Simulation summary

## Ta2GaC MAX phase in P63/mmc, hexagonal
optB88-vdW results
average volume per atom: 14.4 Å³ per atom

## Ag4SiGeS6 in Cm, monoclinic, under 2 GPa
DFT (PBEsol) results
average volume per atom: 20.5 Å³ per atom

## Fe3Ni2Cu in C2, monoclinic
PET-OMat-S (machine-learned potential) results
average volume per atom: 11.4 Å³ per atom

## Sr2CdP2 in Cmc21, orthorhombic
r2SCAN+rVV10 results
average volume per atom: 26.7 Å³ per atom

## GdY17Ga6O36 in Cm, monoclinic
r2SCAN meta-GGA results
average volume per atom: 13.3 Å³ per atom

## Cs2YAgBr6 in Fm-3m
MACE-MPA-0 (machine-learned potential) results
average volume per atom: 37.2 Å³ per atom

## silver gallium ditelluride in C2, monoclinic
optB88-vdW results
average volume per atom: 32.4 Å³ per atom
measured: AgGaTe2 (I-42d): volume = 29.51 Å³/atom (diffraction)

## wurtzite magnesium telluride in P63mc, hexagonal, -1.5% isotropic strain within the (0001) plane
WC results
average volume per atom: 32.8 Å³ per atom
measured: unstrained MgTe (P63mc): volume = 32.42 Å³/atom (diffraction)